Crystal & Symmetry & Case & Method & Remark & Mean atomic volume [Å^3/atom] & experimental value \\
\hline
MgPdPtCu & F-43m & - & r²SCAN & - & 14 & - \\
NbPdAu & Pnma & - & r²SCAN & - & 16 & - \\
Zn2PbSeS3 & Cm & - & PBE0 & - & 24 & - \\
ordered Cd0.5Zn0.5S2 & P21/c & - & r²SCAN & - & 19 & - \\
SrMg3Au3 & P63/m & - & r²SCAN & - & 23 & - \\
2H-TaS2 & - & +1.5% biaxial strain in the (0001) plane & HSE06+D3(BJ) & - & 18 & unstrained TaS2 (P63/mmc): volume 19.18 Å³/atom (diffraction) \\
Na3TlF6 & R-3 & - & r²SCAN & - & 15 & - \\
CdSbP & C2 & - & HSE06 & - & 27 & - \\
BaTeBr6 & C2/m & - & PET-MAD-S 1.6 (machine-learned potential) & - & 36 & - \\
wurtzite HgTe & P63mc & - & PBEsol & doubtful & 35 & HgTe (F-43m): volume 33.70 Å³/atom (diffraction) \\
Ho5O4(TeO3)2Cl3 & C2/m & - & r²SCAN & - & 16 & - \\
Ti4Nb3Al9 & P4/mmm & - & r²SCAN & - & 16 & - \\